Calculated properties

* tetragonal Zr2Pt2GaBi in I-42d: DFT (r2SCAN) vibrational free energy (50 K) 26 meV/atom, vibrational free energy (100 K) 22 meV/atom, vibrational free energy (200 K) 0.0 meV/atom, vibrational free energy (298 K) -33 meV/atom, vibrational free energy (600 K) -177 meV/atom, vibrational free energy (1000 K) -427 meV/atom
* open-framework Si (Si24) in Cmcm: DFT (r2SCAN) computed least direct gap 1.27 eV; vs lab value: smallest direct gap 1.51 eV (single crystal, optical absorption)
* tetragonal Rb2PbCuF6 in I4/m: DFT (r2SCAN) sizes of spin moments (with spin-orbit coupling, Cu) 0.75 μB
* orthorhombic Mg10NiRh7Bi2 in Imm2, middle pair: DFT-PBEsol density of states within about 0.4 eV of the Fermi level 0.527 states/eV per atom, interaction energy of the pair (negative for attraction) -0.007 eV
* LaFCl2 in R3m, +1.5% uniaxial strain along [1-100]: HSE06+BSE (remark: doubtful) binding energy of the lowest direct exciton 1.419 eV, energy of the lowest bright exciton 4.710 eV, refractive index at 589 nm with excitons 1.873
* rhombohedral Fe3Sb4O6F6 in R3m: r2SCAN+U sizes of spin moments (with spin-orbit coupling, Fe) 3.48 μB
* orthorhombic KGaH4 in Pnma, zinc at the gallium position (Zn_Ga): r2SCAN with HSE06 band edges (remark: further charges may be stable) transition level above valence band (+1/-1) 3.36 eV, transition level below conduction band (+1/-1) 2.88 eV
* monoclinic Ag6ZnGa2 in C2/m: DFT (r2SCAN) electrons per atom (filled shells, Ag 4d) 9.8, band centre from the Fermi level (filled shells, Ag 4d) -5.18 eV, electrons per atom (filled shells, Zn 3d) 10, band centre from the Fermi level (filled shells, Zn 3d) -7.78 eV, electrons per atom (filled shells, Ga 4s) 1.4, band centre from the Fermi level (filled shells, Ga 4s) -6.48 eV
* hexagonal Ta2GeB in P63/mmc: DFT (r2SCAN) bulk modulus 206 GPa
* triclinic SrHgCl6 in P-1: r2SCAN+rVV10 shifted to the HSE06 gap computed onset above band gap 0.07 eV, onset of direct absorption at 10 per μm 3.32 eV, direct absorption at 589 nm 0.00 per μm, efficiency of an ideal solar cell 0.5 μm thick by direct absorption 2.6 %
* monoclinic RbSiH2 in C2, -1% equibiaxial strain in (100): DFT (r2SCAN) longest distance from Si to its first shell of neighbours 1.542 Å, strain normal to the (100) plane 0.863 %
* monoclinic CaLaCoNbO6 in Pc: r2SCAN+U shifted to the HSE06 gap onset of direct absorption at 1 per μm 4.07 eV, computed onset above band gap 0.19 eV, onset of direct absorption at 10 per μm 4.40 eV, direct absorption at 589 nm 0.00 per μm, efficiency of an ideal solar cell 0.5 μm thick by direct absorption 0.0 %
* Sr3AgZn3 in C2/m: DFT (r2SCAN) mean Bader basin volume (Sr) 23.2 Å³, mean Bader basin volume (Ag) 30.4 Å³, mean Bader basin volume (Zn) 32.9 Å³
* monoclinic CoFeF4 in P21/c: r2SCAN+U (remark: without LO-TO splitting) highest zone-center phonon 511 cm⁻¹
* C4H2KN5O6 in P21/c: r2SCAN+rVV10 energy above hull 688 meV/atom, cohesive energy 4.57 eV/atom, density 2.11 g/cm³
* tetragonal Cu8Ge in I4/mmm, (100) surface plane, t_film = 11.4 Å: DFT (LDA) work function 4.76 eV
* Sc5Bi2 in Cmcm: DFT (r2SCAN) resistivity times mean free path along worst axis 167 ×10⁻¹⁶ Ω m², spin polarisation of current 6 %
* orthorhombic Li4GeO4 in Cmcm, germanium vacancy (V_Ge): r2SCAN with HSE06 band edges (remark: further charges may be stable) transition level above valence band (+3/+2) 0.08 eV, transition level below conduction band (+3/+2) 6.11 eV, transition level above valence band (+2/+1) 1.64 eV, transition level below conduction band (+2/+1) 4.55 eV, transition level above valence band (+1/0) 1.81 eV, transition level below conduction band (+1/0) 4.38 eV
* monoclinic TiIrZn3 in P21/m: DFT (r2SCAN) electrons per atom (filled shells, Ti 3d) 3.0, band centre from the Fermi level (filled shells, Ti 3d) -2.26 eV, electrons per atom (filled shells, Ir 5d) 8.2, band centre from the Fermi level (filled shells, Ir 5d) -3.23 eV, electrons per atom (filled shells, Zn 3d) 10, band centre from the Fermi level (filled shells, Zn 3d) -7.79 eV
* C8H6Br4 in P-1: r2SCAN+rVV10 energy above hull 141 meV/atom, cohesive energy 4.55 eV/atom, density 2.71 g/cm³
* orthorhombic Ba2BN2H in Pnma: DFT (r2SCAN) field gradient Vzz (B) -3.41 ×10²¹ V/m², field gradient's asymmetry (B) 0.01, quadrupole coupling size (B) 3.35 MHz, highest NQR line (B) 1.67 MHz, field gradient Vzz (H) 0.065 ×10²¹ V/m², field gradient's asymmetry (H) 0.87
* monoclinic Cu8Ga2Al in C2/m: DFT (r2SCAN) mean Bader basin volume (Cu) 12.7 Å³, mean Bader basin volume (Ga) 13.1 Å³, mean Bader basin volume (Al) 7.2 Å³
* cubic MgCu7 in Fm-3m: DFT (r2SCAN) field gradient Vzz (Mg) 0.00 ×10²¹ V/m²
* orthorhombic ordered Ga0.5Al0.5N in Pmc21, antisite aluminum on the gallium sublattice (Al_Ga), Δμ at the growth limit of lowest defect ΔH_f: r2SCAN with HSE06 band edges formation energy with Fermi level in mid gap -0.06 eV